Computed values

Fm-3m SrF2(110) on I-42d CuGaSe2(110) | r²SCAN+rVV10 | work of interfacial separation 0.649 J m⁻² | minimum distance across the interface d_min 1.90 Å | interface dipole Δ -2.14 eV
La2SiO5(010) on a Ru(0001) substrate | r²SCAN+rVV10 (remark: this method missed its lab check) | normal component of the film's electronic dielectric tensor 3.66
hexagonal AgCeGe (P6_3mc) | DFT-r2SCAN | number of 4s electrons per germanium atom in filled states 1.4 | band center ε_4s − E_VBM of occupied Ge states -8.55 eV | number of 4p electrons per germanium atom in filled states 3.2 | band center ε_4p − E_VBM of occupied Ge states -2.14 eV
orthorhombic AlCa3Sb3 (Pnma), temperature: 300 K | r²SCAN+rVV10 | ω at 50% κph accumulation (100 nm grains) 49 cm-1 | ω at 90% κph accumulation (100 nm grains) 98 cm-1
Zr2Si/AlN(0001) contact | DFT-r2SCAN | specific interface energy γi 1.90 J m⁻²
rhombohedral O2SnV (R-3m) | optB86b-vdW+U | density of states within about 0.4 eV of the Fermi energy 0.115 states/eV per atom | spin polarization P close to the Fermi level 19.59 % | maximum local spin moment 1.894 μ_B
rhombohedral ordered Mg0.5Zn0.5O (R3m) | DFT (LDA) | volume per atom 11.4 Å^3/atom
CeZrTaN3 (P21/m) | DFT-r2SCAN | optical dielectric constant (real part, 633 nm) 2.0 | Im(ε) at 633 nm 14
tetragonal AlNbV2 (P4/mmm) | DFT-r2SCAN | ρλ figure of merit along the worst transport axis 33.6 ×10⁻¹⁶ Ω m²
tetragonal Ag4In (I4/m) | DFT-r2SCAN | Ag-site Vzz 1.20 ×10²¹ V/m² | η of the EFG at Ag 0.52 | In-site Vzz 1.54 ×10²¹ V/m² | η of the EFG at In 0.00 | absolute value of eQV_zz/h at the indium nucleus 28.7 MHz | position of the highest-frequency peak in the indium NQR spectrum 4.79 MHz
rhombohedral BiSb3Te6 (R3m) | HSE06+D3 | computed lowest direct bandgap 0.27 eV | computed band gap including spin-orbit coupling 0.07 eV | ρ 7.22 g/cm3 | ΔE vs. competing phases 1 meV per atom; vs expt.: BiSb3Te6 (alloy, R-3m): band gap = 0.17 eV (FTIR absorption edge)
cubic Cs2F6HgRb (Fm-3m) | DFT-r2SCAN | shortest Hg–F bond length 2.17 Å | shortest Rb–F bond length 2.61 Å | shortest Cs–F bond length 3.39 Å